formula  symmetry  case  experiment  functional  atomic volume [Å^3/atom]
Bi4Au2YLa  P4mm, no. 99  -  -  r²SCAN+rVV10  27
Cs2Sn2Cl5I  Amm2  +2% biaxial strain in the (001) plane  -  HSE  40
MgCdO2  I-42d  -  -  PET-OMAD-S (machine-learned potential)  14
Mo15ErC8  P1, no. 1  -  -  GGA-PBEsol  13
ZrSc2Na3S6  C2/m, no. 12  -  -  r²SCAN  20
LiNi5Sn3  P6322  -  -  r²SCAN  14
Ca3Sb  P-3m1, no. 164  -  -  r²SCAN  37
wurtzite mercuric selenide  -  -  HgSe (F-43m): volume = 28.07 Å³/atom (diffraction)  r²SCAN+D4  29